Calculated properties

MnO(OH) (P21) was studied in r2SCAN+U, where its largest atomic moment equals 3.40 μB, its magnetisation equals 1.39 T and its lead of parallel spins over the best other order equals 8 meV per magnetic atom.
tetragonal LiYO2 (I4_1/amd) was studied in r2SCAN meta-GGA, where its density equals 4.16 g/cm³, its energy above competing phases equals 30 meV/atom and its cohesive energy equals 5.98 eV/atom. In experiments on LiYO2 (phase not stated), the density is 4.12 g/cm³.
Ta2NbCN2 (Amm2) was studied in r2SCAN meta-GGA, where its density of states within about 0.2 eV of the Fermi level equals 0.217 states/eV per atom, its shear modulus (Hill average) equals 177.1 GPa, its Young's modulus (Hill average) equals 445.3 GPa, its Poisson's ratio (Hill average) equals 0.257, its longitudinal speed of sound in a polycrystal equals 6.782 km/s and its transverse speed of sound in a polycrystal equals 3.878 km/s.
Within r2SCAN+rVV10 with independent particles and HSE06's gap, where absorption reaches 1 per μm, Li2GeTe2 (Pmn2_1) (gap: HSE06, wavelength: 1550, thickness: 500) (remark: by direct transitions alone, 0.05 eV above the indirect gap) is found to have a photon energy at which absorption reaches 1 per μm of 1.27 eV.
Within GW (G0W0 from PBE), galena (lead sulphide) (Fm-3m) (external pressure of 2 GPa) is found to have a theoretical smallest direct gap of 0.484 eV. Experiment gives PbS (rocksalt, Fm-3m) at ambient pressure a smallest direct gap of 0.41 eV (300 K).
BaSi2O2N2 (Cmc2_1) was studied in r2SCAN+rVV10, where its shear modulus equals 50.2 GPa and its Young's modulus equals 131 GPa.
KTa2AsS2 (P6_3/mmc) was studied in r2SCAN+rVV10, where its volume equals 18.9 Å³ per atom.
Within MACE-MPA-0 (machine-learned potential), alpha-tantalum metal (external pressure of 1.5 GPa) is found to have a volume of 18.1 Å³ per atom. Experiment gives Ta (Im-3m) at ambient pressure a volume of 18.01 Å³/atom (diffraction).
Within DFT (PBE), zinc-blende GaP (F-43m) is found to have a volume of 21.3 Å³ per atom. In the lab, it shows a volume of 20.24 Å³/atom (diffraction).
CaPt3Si2 (C2/m) was studied in r2SCAN meta-GGA, where its formation energy equals -0.95 eV per atom.
Al(NH3)2I3 (C2/m) was studied in HSE06+D3, where its magnetic moment equals 0.00 μB per atom.
Within r2SCAN meta-GGA, EuOs3Si3 (I4/mmm) is found to have a formation energy of -0.54 eV per atom.
Within r2SCAN+rVV10, ZnSe2O4 (P2_1/c) is found to have a formation energy of -0.95 eV per atom.
Within PET-OMAD-S (machine-learned potential), InGa2AlP4 (P-4m2) is found to have a shear modulus (Hill average) of 38.15 GPa, a Young's modulus (Hill average) of 97.91 GPa, an elastic constant C11 of 134.5 GPa, an elastic constant C12 of 32.27 GPa, an elastic constant C13 of 58.26 GPa and an elastic constant C33 of 110.7 GPa.
titanium aluminide (TiAl) (Pnma) was studied in DFT (PBEsol), where its density equals 3.929 g/cm³, its mean distance to the nearest neighbour equals 2.710 Å, its lattice constant a equals 5.203 Å, its lattice constant b equals 4.481 Å, its lattice constant c equals 5.428 Å and its mean distance from the Al site to its 9 nearest neighbours equals 2.765 Å. Experimentally, TiAl (γ, tetragonal, P4/mmm) has a density of 3.84 g/cm³.
CaScReH6 (F-43m) was studied in PBEsol, fully quasi-harmonic, where its mean linear thermal expansion at 300 K in the full quasi-harmonic approximation by PBEsol equals 26.5 10⁻⁶/K.